Calculated properties

BaNiN (space group Pnma) by PBEsol -> volume per atom 19.6 Å3/atom
C17H14ClCuN5O2 (space group P-1) by r2SCAN+rVV10 -> volume per atom 10.0 Å3/atom
YIn4N5 (space group I-4m2) by HISS -> volume per atom 15.7 Å3/atom
CuNiCrO4 (space group Imma) by r2SCAN+U -> volume per atom 10.0 Å3/atom
N2S3O (space group Cc) by rev-vdW-DF2 -> volume per atom 18.1 Å3/atom
W3ZrS7Te (space group P3m1), (0001)-plane biaxial strain: -1.6% by r2SCAN+D3(BJ) -> volume per atom 19.3 Å3/atom
Ba3Co10O17 (space group R-3m) by r2SCAN+U -> volume per atom 11.1 Å3/atom [lab value: volume 11.20 Å³/atom (296 K, diffraction)]
Y6AsPTe4 (space group P2/m), 1/1 SL by MACE-MPA-0 (machine-learned potential) -> volume per atom 27.3 Å3/atom
CuHPO3·2H2O (space group P21/c) by r2SCAN+rVV10 -> volume per atom 8.7 Å3/atom [lab value: volume 9.02 Å³/atom (296 K, diffraction)]
Lu2PtSi (space group Amm2) by r2SCAN -> volume per atom 20.7 Å3/atom
In5N3As2 (space group I4/mmm) by PBEsol -> volume per atom 17.5 Å3/atom
LuCu4Be (space group R3m) by r2SCAN -> volume per atom 13.1 Å3/atom
SnSb11 (space group P3m1) by r2SCAN+rVV10 -> volume per atom 30.4 Å3/atom
KIBr2 (space group R-3m) by PET-OMAD-S+D3(BJ) (machine-learned potential) -> volume per atom 32.1 Å3/atom
Y4PtGa12 (space group Im-3m) by r2SCAN -> volume per atom 18.5 Å3/atom
TiCrMo2C2N2 (space group P-3m1), 2/2 SL by r2SCAN -> volume per atom 9.7 Å3/atom